r2SCAN+U predicts that copper aluminate (100) (#91) has a surface energy of 1.94 J/m2.

Experiment gives GeS2 (I-42d) a volume of 22.88 Å³/atom (diffraction). r2SCAN+D4 predicts that germanium disulfide (#116) has a volume of 24.5 Å³/atom.